Computed values

hcp Tc (space group P6₃/mmc, hexagonal) was studied in GGA-PBE, where its average volume per atom equals 14 Å3/atom. Measurements on it find a volume of 14.30 Å³/atom (diffraction).